| formula | symmetry | system | theory | V/N [A^3/atom] | measured |
|---|---|---|---|---|---|
| LuCdSn | I4/mmm | - | DFT (r2SCAN) | 24.2 | - |
| Y$_{4}$C$_{2}$SeS | R3m | - | SevenNet-0 (machine-learned potential) | 19.9 | - |
| PtVHf$_{2}$ | Fm-3m | - | DFT (r2SCAN) | 17.8 | - |
| SiGeS$_{2}$Se$_{2}$ | C2/m | 2:2 superlattice | PET-OMat-S+D3(BJ) (machine-learned potential) | 26.4 | - |
| CdSrCs$_{2}$As$_{2}$ | P-4m2 | - | rMS-RPBEl | 38.5 | - |
| HfGa2-type Al$_{2}$Ti | - | ε$_{biax}$ = +1.5% in the (001) plane | PET-OMAD-S (machine-learned potential) | 15.9 | unstrained Al2Ti (Cmmm): volume 16.09 Å³/atom (diffraction) |
| PdCo$_{5}$Se$_{8}$ | F-43m | - | DFT (r2SCAN) | 17.9 | - |
| BaMgIn3 | I-4m2 | at 1 GPa | PET-OMAD-S (machine-learned potential) | 27.8 | - |
| ilmenite ferrous titanate | R-3 | - | r2SCAN+D4 | 10.2 | volume 10.53 Å³/atom (diffraction) |
| Be$_{2}$BaP$_{2}$ | I4/mmm | - | DFT (r2SCAN) | 18.1 | - |
| NaCs$_{2}$NF$_{6}$ | Fm-3m | under 3 GPa pressure | DFT (r2SCAN) | 14.8 | - |
| BiSi$_{2}$Se$_{6}$ | P-1 | - | r2SCAN+rVV10 | 28.3 | - |
| Mg$_{2}$BaN$_{2}$ | P-3m1 | - | r2SCAN+rVV10 | 15.6 | - |
| MoVTa$_{3}$C$_{5}$ | Cm | - | PET-OMat-S (machine-learned potential) | 10.7 | - |
| orthorhombic lanthanum yttriate | - | - | r2SCAN+U | 15.3 | - |
| strontium monoaluminate (SrAl$_{2}$O$_{4}$) | P2$_{1}$ | - | r2SCAN0 | 13.5 | volume 13.71 Å³/atom (diffraction) |
| Sn$_{4}$Ag$_{3}$Te$_{8}$ | C2/m | - | r2SCAN+rVV10 | 28.7 | - |
| 4H-tin(IV) selenide | - | - | rev-vdW-DF2 | 26.3 | SnSe2 (P-3m1): volume 25.73 Å³/atom (diffraction) |
| Ag$_{3}$LuBr$_{6}$ | P2/c | - | r2SCAN+rVV10 | 27.6 | - |
| TiZrO$_{3}$ | R-3m | - | r2SCAN+U | 11.4 | - |
| TbVO4 | I41/amd | - | rVV10 | 13.8 | volume 13.58 Å³/atom (diffraction) |
| V$_{3}$ZrP$_{2}$ | I4mm | - | DFT (PBEsol) | 13.8 | - |
| Sr2CaIn4O9 | R32 | - | DFT (r2SCAN) | 14.5 | - |
| TiS | P-6m2 | +0.8% biaxial strain in the (11-20) plane | DFT (r2SCAN) | 15.0 | unstrained TiS (R-3m): volume 14.86 Å³/atom (diffraction) |
| Nb$_{3}$C$_{2}$As | P6$_{3}$/mmc | - | DFT (r2SCAN) | 13.3 | - |
| ErLiSeS | R3m | - | DFT (r2SCAN) | 21.2 | - |
| AlInMgSe$_{4}$ | I-4 | ε$_{biax}$ = +1.5% in the (110) plane | PET-MAD-S 1.6 (machine-learned potential) | 28.0 | - |
| TcMn2B | #62 | - | DFT (r2SCAN) | 11.1 | - |
| BeCdGeS4 | #82 | - | SCAN0 | 20.7 | - |
| L12 Pt3Sn | Pm-3m | +1% biaxial strain in the (001) plane | DFT (PBEsol) | 16.2 | unstrained Pt3Sn (Pm-3m): volume 16.00 Å³/atom (diffraction) |
| U3Si2C2 | I4/mmm | - | DFT (r2SCAN) | 17.0 | - |
| alpha-tricadmium diarsenide | I4$_{1}$/acd | - | rev-vdW-DF2 | 26.1 | volume 25.36 Å³/atom (100 K, diffraction) |